Laboratory data

| composition | volume of the unit cell, lab-measured |
|---|---|
| Ti3Ni4 (R-3, hexagonal axes, Z = 6, 293 K, diffraction) | 547.2 Å³, or 13.03 Å³ per atom |
| Ce3Al (P63/mmc, 8 atoms per cell, diffraction) | 234.2 Å³, or 29.27 Å³ per atom |
| FeCuS2 (I-42d, Z = 4, diffraction) | 291.5 Å³, or 18.22 Å³ per atom |
| RhSi (B20, P213, Z = 4) | 102.5 Å³, or 12.81 Å³ per atom |
| ZrO2 (P21/c, Z = 4, 298 K, diffraction) | 140.7 Å³, or 11.73 Å³ per atom |
| Rb2LiGaF6 (Fm-3m, Z = 4, powder, X-ray diffraction) | 553 Å³, or 13.82 Å³ per atom |
| K2MoCl5O (Pnma, Z = 4, diffraction) | 907.7 Å³, or 25.21 Å³ per atom |
| Sr2NbInO6 (P21/c, Z = 2, diffraction) | 267.1 Å³, or 13.35 Å³ per atom |
| K3ErSi3H2O10 (Pnma, 76 atoms per cell, 293 K, diffraction) | 1044 Å³, or 13.73 Å³ per atom |
| Zn5P6H22N2O22 (P-1, 57 atoms per cell, 293 K, diffraction) | 615.2 Å³, or 10.79 Å³ per atom |
| K3SbO3 (P213, 28 atoms per cell, 293 K, diffraction) | 582.6 Å³, or 20.81 Å³ per atom |
| B (tetragonal T-50, P42/nnm, 50 atoms per cell, single crystal) | 383.4 Å³, or 7.67 Å³ per atom |
| AgCl (NaCl type, Fm-3m, 8 atoms per cell, 298 K) | 170.6 Å³, or 21.33 Å³ per atom |
| Zr2Rh (CuAl2 type, I4/mcm, Z = 4, reacted at 1130 C) | 236.1 Å³, or 19.67 Å³ per atom |
| NiFe2O4 (cubic spinel, Fd-3m, 56 atoms per cell, powder, X-ray diffraction) | 582.2 Å³, or 10.40 Å³ per atom |
| PbC4O4 (SrADC type, tetragonal, I41/amd, 36 atoms per cell, 300 K, X-ray diffraction) | 547.8 Å³, or 15.22 Å³ per atom |
| P2H11C3NO6 (P212121, 92 atoms per cell, 293 K, diffraction) | 862.4 Å³, or 9.37 Å³ per atom |
| CoPt (P4/mmm, 2 atoms per cell, diffraction) | 26.68 Å³, or 13.34 Å³ per atom |
| LiAlO2 (γ, P41212, 16 atoms per cell) | 168.1 Å³, or 10.50 Å³ per atom |
| Pr3WO6Cl3 (P63/m, 26 atoms per cell, single crystal, single-crystal XRD) | 400 Å³, or 15.39 Å³ per atom |
| GdAs (Fm-3m, 8 atoms per cell, diffraction) | 200.6 Å³, or 25.08 Å³ per atom |
| (HgCl)3OCl (cubic, P213, 32 atoms per cell, single crystal, X-ray diffraction) | 783.8 Å³, or 24.49 Å³ per atom |
| La(GaRh)2 (P4/nmm, 10 atoms per cell, powder XRD) | 187 Å³, or 18.70 Å³ per atom |
| LaCuSO (ZrCuSiAs type, P4/nmm, Z = 2) | 136.3 Å³, or 17.04 Å³ per atom |